Simulation summary

1. SrNi2Al3 (Cmcm): r²SCAN average Bader volume of Sr 19.3 Å3, average Bader volume of Ni 23.4 Å3, average Bader volume of Al 12.5 Å3
2. Hf2Ni (I4/mcm): r²SCAN B_0 139 GPa
3. trirutile-type MgTa2O6, hydrogen interstitial, defect formation energy minimized over growth conditions: r²SCAN with HSE06 band edges formation energy E_f of the defect with charge +1 for a Fermi level at the top of the valence band -2.01 eV, formation energy E_f of the defect with charge -1 for a Fermi level at the top of the valence band 6.29 eV
4. HgAl2GeSb4 (No. 121), temperature: 300: derived from AMSET without the carriers' screening of phonons (r²SCAN's bands fitted to HSE06's, with spin-orbit coupling), and from the phonons' Boltzmann equation (r²SCAN) peak n-type ZT at 600 K with the lattice thermal conductivity scaled from 300 K 0.88
5. La3NOS2 (No. 12), sheared by +2.25% between the [100] and [010] axes: HSE06 theoretical band gap 2.93 eV
6. BaSr2Bi2 (P-3m1): r²SCAN+rVV10 shifted to the HSE06 gap theoretical absorption onset energy minus bandgap 0.25 eV, direct absorption edge (α = 10 μm⁻¹) 1.95 eV, direct-transition absorption coefficient α(589 nm) 26 per μm, ideal solar cell efficiency for a 0.5 μm thick absorber with direct absorption only 27.2 %
7. ordered Sr0.8Ca0.2O (No. 87), p-type conduction: r²SCAN with spin–orbit coupling peak τ-scaled power factor σS²/τ at 300 K 41 ×10¹⁰ W/(m K² s), peak τ-scaled power factor σS²/τ at 600 K 82 ×10¹⁰ W/(m K² s), peak τ-scaled power factor σS²/τ at 900 K 96 ×10¹⁰ W/(m K² s)
8. SrPt3Si2 (No. 191): r²SCAN cell parameter a 5.699 Å, cell parameter along the c axis 3.752 Å, theoretical density 11.47 g cm⁻³, avg. NN distance r_NN 2.628 Å
9. K2CdSnI6 (No. 146): AM05 formation energy from the elements -1.06 eV per atom
10. AmCm3(PO4)4 (No. 8): r²SCAN Cm 5f electron count per atom (filled states) 7.1, centre of the filled Cm 5f band with respect to the valence band maximum -1.78 eV, number of 3p electrons per phosphorus atom in filled states 1.0, normalized first moment of the occupied P 3p projected density of states about the VBM -6.84 eV, number of 2p electrons per oxygen atom in filled states 4.9, normalized first moment of the occupied O 2p projected density of states about the VBM -4.43 eV
11. ScAuAl (No. 190), -0.8% equibiaxial strain in (10-10): SG4 (remark: doubtful: the k-mesh, or the interpolation on it, may be too coarse) strain energy E_s 1.506 meV atom⁻¹
12. In2Ti2O7 (No. 227): r²SCAN formation energy from the elements -2.54 eV per atom
13. Sr2FePtO6 (P21/c): r²SCAN+U number of 3d electrons per iron atom in filled states 5.7, band center ε_3d − E_F of occupied Fe states -5.99 eV, number of 5d electrons per platinum atom in filled states 7.3, band center ε_5d − E_F of occupied Pt states -4.63 eV, number of 2p electrons per oxygen atom in filled states 5.1, band center ε_2p − E_F of occupied O states -2.87 eV
14. YNi4Zn (No. 216): r²SCAN Drude plasma frequency 3.81 eV, root mean square (RMS) electron velocity on the Fermi surface 3.56 ×10⁵ m/s, electrical resistivity times electron MFP 12.5 ×10⁻¹⁶ Ω m²
15. BaNbF6 (No. 166): r²SCAN N_V (300 K) 2.5e+21 cm⁻³
16. Y2NiPd (No. 11): r²SCAN number of 4d electrons per yttrium atom in filled states 2.0, band center ε_4d − E_F of occupied Y states -2.06 eV, number of 3d electrons per nickel atom in filled states 8.9, band center ε_3d − E_F of occupied Ni states -1.58 eV, number of 4d electrons per palladium atom in filled states 9.3, band center ε_4d − E_F of occupied Pd states -3.63 eV
17. olivine Mg2GeO4, germanium vacancy: r²SCAN with HSE06 band edges (remark: further charges may be stable) transition level ε(2+/+) measured from the VBM 1.12 eV, transition level ε(2+/+) measured down from the CBM 4.35 eV, transition level ε(+/0) measured from the VBM 2.27 eV, transition level ε(+/0) measured down from the CBM 3.20 eV, transition level ε(0/2−) measured from the VBM 3.01 eV, transition level ε(0/2−) measured down from the CBM 2.46 eV
18. CsSb2Br7 (No. 2): r²SCAN+rVV10 convex hull distance ΔE_hull 0.0 meV atom⁻¹, cohesion energy 2.66 eV per atom, theoretical density 4.41 g cm⁻³, heat of formation with spin-orbit effects included -0.977 eV per atom
19. Fe6RhSi (P4/mmm): r²SCAN magnetization M 2.12 μB per atom
20. Ag(AsF6)F (No. 62), (001) facet, terminated by 2 F (out of AsF2) over F, As (out of AsF2) and F: r²SCAN surface energy per unit area 0.29 J/m^2
21. AlGa3CO4 (No. 9): r²SCAN theoretical density 4.322 g cm⁻³, avg. NN distance r_NN 1.839 Å, cell parameter a 5.885 Å, unit cell dimension b 8.770 Å, cell parameter along the c axis 9.295 Å, ∠(a, c) of the conventional cell 90.60 °
22. PtSi3P2 (P1), holes: r²SCAN with spin–orbit coupling (remark: The undoped crystal's own electrons and holes change the coefficient by 10 μV/K or more up to 10¹⁹ per cm³ at 900 K, and the second set's often at heavier doping and lower temperature too. Those values hang on the gap, and on giving electrons and holes the same relaxation time. r2SCAN usually makes a gap too narrow. HSE06 gives these bands a gap of 1.00 eV) S (600 K, doping 1e+18 cm⁻³) 579 μV/K, S (600 K, doping 1e+19 cm⁻³) 388 μV/K, S (600 K, doping 1e+20 cm⁻³) 212 μV/K, S (600 K, doping 1e+21 cm⁻³) 85 μV/K
23. CeCo4B4-type ErRh4B4: r²SCAN volume per atom 11.5 Å³ per atom; vs measured: volume = 11.48 Å³/atom (diffraction)
24. Al2CrO5 (No. 15), T = 600 K: r²SCAN+U third-order force as a percentage of the second-order force for classical thermal displacements 17, percentage share of four-phonon interactions in the scattering of heat-conducting phonons 8, wave-like tunneling share of κ_L in percent 15
25. C20H10Br2N2 (No. 15): HSE06 theoretical band gap 2.35 eV
26. thallium/zinc sulfide (110): r²SCAN with HSE06 band edges (remark: this method failed a lab check: a barrier's change between two contacts on one III–V crystal; this method failed a lab check: a barrier's change between two nitrides or other such compounds on Si or Ge) Schottky barrier Φ_n 1.74 eV, Schottky barrier Φ_p 1.62 eV
27. K2Tl2IrO6 (C2/m): HSE06 theoretical spin-resolved band gap (one channel) 1.70 eV
28. Cr3Tc2C4 (No. 160): a search for other structures (r²SCAN, from learned potentials' guesses) ΔE from this crystal to the lowest-energy alternative found by structure search -22 meV atom⁻¹
29. TbH3 (No. 51): r²SCAN theoretical density 7.66 g cm⁻³; vs measured: TbH3 (hexagonal, P-3c1): density = 6.81 g/cm³
30. Cs2MgSi (No. 63): PET-OMat-S (machine-learned potential) G_Hill 5.56 GPa, VRH-averaged elastic modulus E 14.11 GPa, ν (Hill average) 0.268, polycrystalline longitudinal sound velocity 2.389 km s⁻¹, v_t (polycrystal) 1.344 km s⁻¹, elastic-constant Debye temperature T_D 127.2 K
31. marcasite FeTe2, arsenic-on-tellurium substitution, defect formation energy minimized over growth conditions: r²SCAN with HSE06 band edges energy of defect formation with the Fermi level at the gap centre 0.23 eV
32. ZrTiGe (No. 189): r²SCAN DOS at E_F 0.55 per eV per atom